Compound & Space group & System & Functional & Remark & Result & observed \\
\hline
orthorhombic AuAgBa$_{4}$O$_{6}$ & Cmcm, #63 & - & HSE06 hybrid DFT & - & theoretical least direct gap 3.16 eV; theoretical band gap with spin-orbit coupling 3.09 eV; theoretical least direct gap with spin-orbit coupling 3.17 eV & - \\
rhombohedral carbonyl sulphide & R3m, #160 & - & r²SCAN+rVV10 & without LO-TO splitting & top optical phonon 2046 cm⁻¹ & COS (R3m): highest zone-centre phonon 2004 cm⁻¹ (film, 65 K, infrared transmission at normal incidence) \\
monoclinic Zn$_{3}$LiRbO$_{4}$ & Cm, #8 & - & r²SCAN+SOC & - & r2SCAN gap with the coupling 2.27 eV & - \\
CrSb(10-10)/Na$_{2}$S$_{5}$(110) & - & - & r²SCAN+rVV10 & this method failed a lab check: work of separation & work of separation 1.42 J/m² & - \\
Cs2Hg2SnCl4 & I4/mmm & - & r²SCAN+rVV10 & - & theoretical band gap with spin-orbit coupling 0.00 eV & - \\
Ruddlesden–Popper V$_{3}$Sr$_{4}$O$_{10}$ & - & - & r²SCAN, with independent particles & - & film's extinction coefficient k at 365 nm 0.81; film's refractive index n at 365 nm 2.45 & - \\
tetragonal Rh$_{6}$Sr$_{2}$P$_{5}$ & I4/mmm, #139 & - & r2SCAN meta-GGA & - & states at the Fermi level per eV per atom of its element (Sr 4d) 0.29; states at the Fermi level per eV per atom of its element (Rh 4d) 0.42; states at the Fermi level per eV per atom of its element (P 3p) 0.29 & - \\
triclinic As$_{2}$OS$_{2}$ & P1, #1 & - & SevenNet-0+D3(BJ) (machine-learned potential) & - & bulk modulus 20 GPa & - \\
monoclinic HgLaO$_{2}$Br & P2$_{1}$/m, #11 & - & r2SCAN meta-GGA & - & hole mass (at 19° from c) 1.9 m_e; hole mass (along b) 3.2 m_e; hole mass (at 19° from the normal to the bc plane) 3.3 m_e & - \\
orthorhombic CuIrRuTa & Pmmm, #47 & - & PET-OMat-S (machine-learned potential) & - & lowest optical phonon at the zone centre (negative if imaginary) 102.8 cm⁻¹ & - \\
monoclinic AuPd$_{8}$P$_{2}$ & C2/m, #12 & - & r2SCAN meta-GGA & - & plasma frequency 4.00 eV; rms Fermi velocity 4.54 ×10⁵ m/s; resistivity times mean free path 15.3 ×10⁻¹⁶ Ω m²; lowest plasma frequency 3.68 eV; highest plasma frequency 4.31 eV; resistivity times mean free path along best axis 13.7 ×10⁻¹⁶ Ω m² & - \\
KSrRhH6 & F-43m & - & HSE06+BSE & - & energy of the lowest bright exciton 3.443 eV; refractive index at 589 nm with excitons 2.120 & - \\
trigonal Ti$_{2}$OF$_{5}$ & P3$_{2}$21, #154 & - & r²SCAN+U & - & effective density of valence states at 300 K 3.2e+20 per cm³; distance to the next valence band of its spin 0.02 eV & - \\
cubic AlCoVLi & F-43m, #216 & - & DFT (PBEsol) & - & shear modulus (Hill average) 97.10 GPa; Young's modulus (Hill average) 240.0 GPa; elastic constant C11 258.0 GPa; elastic constant C12 98.04 GPa; elastic constant C44 110.5 GPa & - \\
KAcTiS4 & P21/m & - & r²SCAN+rVV10 shifted to the HSE06 gap & - & refractive index at 589 nm (perpendicular to the ab plane) 2.30; refractive index at 589 nm (along b) 2.37; refractive index at 589 nm (along a) 2.45 & - \\
U3O8 & Cmmm & started as Cmmm & OFR2 & doubtful & theoretical band gap 0.00 eV & U3O8 (Amm2): band gap 1.89 eV (film, UV-vis spectroscopy) \\
monoclinic W$_{4}$Zn$_{3}$MgO$_{16}$ & P2, #3 & - & HSE06 hybrid DFT & - & electronic permittivity 4.37; refractive index 2.09; birefringence 0.138; reflectance below the gap 0.125; electronic polarisability 33.2 Å³ per formula unit & - \\
Ba3FeMoO7 & I4mm & - & r²SCAN+U & - & largest atomic moment 3.84 μB; magnetisation 0.00 T; lead of parallel spins over the best other order -158 meV per magnetic atom & - \\
orthorhombic W$_{2}$BaP$_{2}$Se$_{2}$ & Pmm2, #25 & - & r²SCAN+rVV10 & - & energy of formation -0.76 eV per atom & - \\
tetragonal Rh$_{2}$IrYC & P4/mmm, #123 & - & DFT (PBEsol) & - & shear modulus (Hill average) 86.38 GPa; Young's modulus (Hill average) 230.5 GPa; elastic constant C11 321.6 GPa; elastic constant C12 182.0 GPa; elastic constant C13 164.5 GPa; elastic constant C33 428.7 GPa & - \\
SrCaSn2N4 & P4mm & - & r²SCAN+D3(BJ)-ATM & - & lowest optical phonon at the zone centre (negative if imaginary) 53.46 cm⁻¹; mean electronic relative permittivity 6.090; long-wavelength refractive index (mean over directions) 2.468 & - \\
monoclinic MnRb$_{2}$Br$_{4}$ & P2$_{1}$/m, #11 & - & r²SCAN+U+rVV10 & - & hole mass (along b) 1.3 m_e; hole mass (at 4° from a) 18 m_e; hole mass (at 4° from the normal to the ab plane) 25 m_e & - \\
monoclinic C$_{12}$H$_{10}$CuN$_{4}$O$_{4}$ & P2$_{1}$/c, #14 & - & r²SCAN+rVV10 & - & field gradient Vzz (Cu) 6.98 ×10²¹ V/m²; field gradient's asymmetry (Cu) 0.82; quadrupole coupling size (Cu) 37.1 MHz; highest NQR line (Cu) 20.5 MHz & - \\
rhodarsenide (Rh$_{2}$As) & - & - & r2SCAN meta-GGA & - & plasma frequency 2.57 eV; rms Fermi velocity 2.34 ×10⁵ m/s; resistivity times mean free path 18.5 ×10⁻¹⁶ Ω m²; lowest plasma frequency 2.33 eV; highest plasma frequency 2.72 eV; resistivity times mean free path along best axis 16.6 ×10⁻¹⁶ Ω m² & - \\
Al2CO & R-3m & +2.25% biaxial strain in the (10-10) plane & PET-OMat-S (machine-learned potential) & - & volume 10.5 Å³ per atom & - \\
α-quartz GeO2 & P3121 & interstitial H, in the growth that favours it most & r²SCAN with HSE06 band edges & - & formation energy with Fermi level in mid gap 0.16 eV & - \\
tetragonal AuPt$_{3}$Ca$_{2}$Si$_{4}$ & P-4m2, #115 & - & r2SCAN meta-GGA & - & mean Bader charge (Ca) 1.43 e; mean Bader charge (Pt) -1.77 e; mean Bader charge (Au) -0.94 e; mean Bader charge (Si) 0.85 e & - \\
monoclinic ordered Ba$_{1.5}$Sr$_{0.5}$Pt & C2/m, #12 & - & r²SCAN+rVV10 & - & elastic constant (C11) 21.1 GPa; elastic constant (C12) 13.8 GPa; elastic constant (C13) 14.3 GPa; elastic constant (C22) 37.4 GPa; elastic constant (C23) 11.1 GPa; elastic constant (C33) 25.6 GPa & - \\
tetragonal Cs$_{2}$AmAs$_{2}$O$_{8}$ & I4$_{1}$/amd, #141 & - & r2SCAN meta-GGA & - & sizes of spin moments (with spin-orbit coupling, Am) 4.54 μB; net spin moment (with spin-orbit coupling) 4.83 μB per formula unit & - \\
orthorhombic LiAlC$_{2}$N$_{4}$ & Pbcn, #60 & - & r2SCAN meta-GGA & - & elastic constant (C11) 474 GPa; elastic constant (C12) 73.9 GPa; elastic constant (C13) 49.2 GPa; elastic constant (C22) 119 GPa; elastic constant (C23) 46.7 GPa; elastic constant (C33) 161 GPa & - \\
monoclinic PdNiCs$_{4}$SbP$_{3}$ & P2$_{1}$/m, #11 & - & r2SCAN meta-GGA & - & lattice thermal conductivity along a at 300 K by the Boltzmann equation in r2SCAN 0.36 W/(m K); lattice thermal conductivity along b at 300 K by the Boltzmann equation in r2SCAN 0.66 W/(m K); lattice thermal conductivity along c at 300 K by the Boltzmann equation in r2SCAN 0.30 W/(m K); free path beyond which half of the heat is carried at 300 K by the Boltzmann equation in r2SCAN 3.8 nm; mean lattice thermal conductivity with one isotope of each element at 300 K by the Boltzmann equation in r2SCAN 0.45 W/(m K); share of the heat-carrying phonons' scattering that is by four-phonon collisions at 300 K by the Boltzmann equation in r2SCAN 17.5 % & - \\
rhombohedral ordered Mg$_{0.5}$Zn$_{0.5}$Te$_{0.5}$Se$_{0.5}$ & R3m, #160 & - & G0W0 with spin-orbit coupling & - & theoretical band gap 1.82 eV & - \\